- BaGeAs₈O₁₂F₆ [P2/m, monoclinic]: HSE theoretical direct gap Eg^dir 4.89 eV, theoretical E_gap with SO coupling 4.87 eV, ρ_calc 3.69 g cm⁻³, decomposition energy ΔEd (compound minus competing phases) 89 meV atom⁻¹
- ordered Cs₀.₅Rb₁.₅HgPb [Pm, monoclinic]: r²SCAN shifted to the HSE06 gap theoretical energy difference ΔE (absorption onset minus band gap) 0.18 eV, direct absorption onset at α = 10 μm⁻¹ 1.32 eV, α_direct at λ = 589 nm 80 per μm, maximum theoretical PV efficiency for a 0.5-micrometer-thick absorber (direct absorption only) 13.0 %
- rock-salt ZrN [Fm-3m, cubic], +4.5% shear strain between [001] and [110]: MACE-MPA-0 (machine-learned potential) min. optical phonon freq. at Γ (imag. as negative) 408.2 1/cm
- Y6P2TeS3 [C2/m]: r²SCAN plasma frequency 3.25 eV, root mean square (RMS) electron velocity on the Fermi surface 5.41 ×10⁵ m/s, ρ0λ product 26.8 ×10⁻¹⁶ Ω m², ωp,min 2.51 eV, max. plasma freq. 3.88 eV, ρ0λ along the best axis 19.7 ×10⁻¹⁶ Ω m²
- Sr2Ca6P [Fm-3m]: r²SCAN unscreened free-carrier plasma energy ħω_p 1.89 eV, first (lowest) plasmon energy 9.26 eV, negative of the ratio of the real to the imaginary part of the permittivity at 633 nm 0.58, solar absorptance of an opaque sample 46 %, visible light transmission (VLT) through a 10 nm film 60 %, mean imaginary dielectric constant ε₂ due to interband transitions at wavelengths of 800 to 2500 nm 28
- Cs₃IO₅ [Cmcm, orthorhombic]: HSE high-frequency dielectric constant ε∞ 2.82, index of refraction 1.68, birefringence δ 0.046, sub-bandgap reflectance 0.064, electronic polarizability αe 18.0 Å³ per formula unit
- I41/a CaZnF4(001) on C2/c BiVO4(010): r²SCAN+rVV10 with HSE06 band edges VBO (CaZnF₄ − BiVO₄) -2.85 eV, CBO (CaZnF₄ − BiVO₄) 1.84 eV
- Mo2Mn3Fe [P63/mmc]: r²SCAN average manganese spin moment with its induced spin polarisation included 2.22 μB, average iron spin moment with its induced spin polarisation included 1.71 μB
- TiCu2Zn [Fm-3m], on the lattice of ZrCu2Zn: GGA-PBEsol mean nearest-neighbor separation 2.654 Å, average distance from the Ti site to its 8 nearest neighbors 2.654 Å
- K₈Os₃TaNb₄O₂₄ [P4/mmm, tetragonal]: r²SCAN ρ_calc 6.10 g cm⁻³, decomposition energy ΔEd (compound minus competing phases) 6 meV atom⁻¹, E_coh 5.63 eV atom⁻¹
- SrNbCN [Pmmn, orthorhombic]: r²SCAN ρ_calc 5.35 g cm⁻³, E_coh 6.02 eV atom⁻¹, D(EF) 0.005 per eV per atom
- Ti₆N [P-31m, trigonal]: r²SCAN electrical resistivity of a square nanowire 8 nm wide at 300 K (r2SCAN, with any SOC correction) 87.1 μΩ·cm, τ_Drude (300 K, r2SCAN, SOC-corrected where applicable) 10.1 fs, ρph(77 K) from Ziman's resistivity formula 9.75 μΩ·cm, Drude plasma energy at the r2SCAN level, with any correction for the spin-orbit interaction 2.25 eV, temperature coefficient of the phonon-limited resistivity at 300 K (r2SCAN, with any spin-orbit correction) 0.392 % per K, ρ_max/ρ_min over directions (r2SCAN, SOC-corrected where applicable) 1.67
- Fr₂K₂OI₂ [I4/mmm, tetragonal]: r²SCAN+rVV10 effective hole mass parallel to the ab plane 11 m0, hole effective mass along c 2.5 m0
- HfSnPt₂Se₈ [P2/m, monoclinic], +2.4% uniaxial strain along [100]: rVV10 min. optical phonon freq. at Γ (imag. as negative) -54.33 1/cm
- NH₄B₃O₅ [C2/c, monoclinic]: r²SCAN E_above_hull 0.0 meV atom⁻¹, E_coh 5.37 eV atom⁻¹, ρ_calc 2.23 g cm⁻³
- Ba₂MgAl₇ [P-4m2, tetragonal]: r²SCAN density of states at the Fermi energy 0.23 per eV per atom
- Sc₄CoPd₃ [P4/mmm, tetragonal]: r²SCAN (remark: metallic, and in good metals electrons carry most of the heat) K/G 2.55, longitudinal sound velocity 5.12 km/s, shear-wave speed cs 2.60 km/s, Debye-averaged speed of sound 2.91 km/s, TD 335 K, minimum lattice contribution to the thermal conductivity 0.86 W/(m·K)
- I4/mmm Ba4As2O(001) on P-3m1 La2O2S(0001): r²SCAN+rVV10 work of separation 0.525 J/m^2, minimum atom–atom distance between film and substrate 2.61 Å, interfacial dipole energy -0.122 eV
- CaPdCuGa [R3m], (11-20) surface, 4.3 Å film: HSE (remark: doubtful) work function 3.75 eV
- Sr3Ti2ZrO9 [P-3m1], +1.2% biaxial strain in the (0001) plane: r²SCAN min. optical phonon freq. at Γ (imag. as negative) -57.13 1/cm, mean electronic dielectric constant ε∞ 5.079, polarization-averaged long-wavelength refractive index 2.254, ne − no -0.020
- Lu₂SiO₅(100) surface [C2/c, monoclinic]: band alignment (HSE06, as a correction to r²SCAN) HSE06 conduction band offset relative to InP 3.07 eV, hole barrier height Φh from InP (HSE06) 1.66 eV, HSE06 limiting barrier height from InP at the most stable surface 1.66 eV
- Cs₂RuCl₅Br [I4mm, tetragonal], +1.5% uniaxial strain along [100]: r²SCAN V/N 31.2 A^3/atom
- Li3Ag2F4 [P3m1]: r²SCAN, quasi-harmonic to first order r²SCAN orientation-averaged coefficient of linear thermal expansion at 300 K 22.3 ×10⁻⁶ K⁻¹, r2SCAN-calculated mean Grüneisen constant at 300 K 1.38, thermal pressure coefficient αK_T at 300 K calculated with r²SCAN 4.03 MPa/K
- C₁₂H₁₀B₂N₂O₂ [P2₁/c, monoclinic]: r²SCAN+rVV10 E_above_hull 258 meV atom⁻¹, E_coh 5.40 eV atom⁻¹, ρ_calc 1.47 g cm⁻³
- P4/nmm PrOBr(001) on R-3m RbNdS2(10-14): r²SCAN+rVV10 work of separation 0.23 J/m^2, minimum atom–atom distance between film and substrate 3.48 Å, interfacial dipole energy 0.06 eV
- ordered Mg₀.₅Cd₀.₅Te [Cm, monoclinic], hydrogen interstitial, in the growth that favours it most: r²SCAN+rVV10 with HSE06 band edges formation energy (EF = Eg/2) 2.10 eV
- NiAs-type MgTe [P63/mmc], P substituting for Mg, 1 in 24: HSE theoretical width of the largest electronic gap close to EF 1.715 eV, theoretical HOMO-LUMO energy gap ΔEHL 0.000 eV [experiment: undoped MgTe (F-43m): band gap 3.5 eV (quoted in the Experimental column of Table 1)]
- monoclinic HfO₂, calcium–vacancy defect pair (Ca_Hf–V_O): HSE (remark: the host may rearrange around Ca_Hf–v_O(+2); a lower state of Ca_Hf–v_O(+2) may be missing) total magnetisation (charge state +2) 0 μB
- monazite-type PrPO₄, at 600 K: r²SCAN lattice contribution to the thermal conductivity along a within one grain of size 100 nm 2.2 W/(m·K), lattice thermal conductivity along the b axis within a single 100 nm grain 1.7 W/(m·K), κL along c in a single 100 nm grain 2.0 W/(m·K)
- CoSc2O4 [Fd-3m]: r²SCAN+U splitting between the top valence band and the next same-spin band 0.00 eV
- LaAuZnGa₂ [I-4m2, tetragonal]: HSE min. optical phonon freq. at Γ (imag. as negative) 44.65 1/cm
- Al₃NO₇ [R3m, rhombohedral]: r²SCAN V/N 10.2 A^3/atom